Simulation summary

Tl3PaGe2Te6 [C2/m]
functional: r2SCAN+rVV10
m*_DOS (electrons): 11 m0
Nc at 300 K: 8.6e+20 per cm³
gap to the next-higher conduction band: 0.01 eV
hole effective mass: 0.67 m0
hole DOS mass mdh: 0.68 m0
effective density of states for holes at T = 300 K: 1.4e+19 per cm³

Fe3Al2Si3 [P-1]
functional: DFT (r2SCAN)
m*_DOS (electrons): 5.7 m0
Nc at 300 K: 3.4e+20 per cm³
gap to the next-higher conduction band: 0.06 eV
hole effective mass: 0.69 m0
hole DOS mass mdh: 1.3 m0
effective density of states for holes at T = 300 K: 3.6e+19 per cm³
measured: hole mass = 0.7 m_e (polycrystal, 300 K, density-of-states mass from Seebeck coefficient and Hall density)

CuNiCr2O8 [C2/m]
functional: r2SCAN+U
m*_DOS (electrons): 4.1 m0
Nc at 300 K: 2.1e+20 per cm³
spacing of the two lowest conduction bands in the spin channel of the CBM: 0.98 eV
hole effective mass: 3.5 m0
hole DOS mass mdh: 4.0 m0
effective density of states for holes at T = 300 K: 2e+20 per cm³

RbNaGeO3 [Pna21]
functional: DFT (r2SCAN)
m*_DOS (electrons): 0.42 m0
Nc at 300 K: 6.9e+18 per cm³
gap to the next-higher conduction band: 1.21 eV
hole effective mass: 6.7 m0
hole DOS mass mdh: 8.9 m0
effective density of states for holes at T = 300 K: 6.7e+20 per cm³